Calculated properties

compound  space group  system  observed  method  mean atomic volume [Å3/atom]
tetragonal ZnSe  P4₂/mnm, No. 136  -  ZnSe (F-43m): volume 22.76 Å³/atom (diffraction)  r²SCAN  24
Ac2Hf2O5S2  I4/mmm  -  -  r²SCAN  19
tetragonal LiCdPTe₄  I4̄, No. 82  -1.6% uniaxial strain along [110]  -  DFT-LDA  31
rhombohedral Fe₆Pd₁₂Au  R3̄, No. 148  -  -  r²SCAN  14
MgHf2  I4/mmm  -  -  r²SCAN  23
trigonal MgZn₂O₃  P3̄m1, No. 164  +0.8% biaxial strain in the (0001) plane  -  MACE-MPA-0 (machine-learned potential)  10
CaLaRh2As2  Imm2  -  -  r²SCAN  21
tetragonal Na₄OBrI  I4mm, No. 107  -  -  r²SCAN  23
tetragonal LaSc₂In₂Ga  I4/mmm, No. 139  -  -  r2SCAN+SOC  24
monoclinic Mg₂ZnC₃N₆  C2/m, No. 12  -  -  PET-OMat-S (machine-learned potential)  11
rhombohedral Pt₂Bi₃  R3̄c, No. 167  -  -  r2SCAN+rVV10  26
trigonal Cd₆Se₃Te₂S  P31m, No. 157  -  -  SG4  29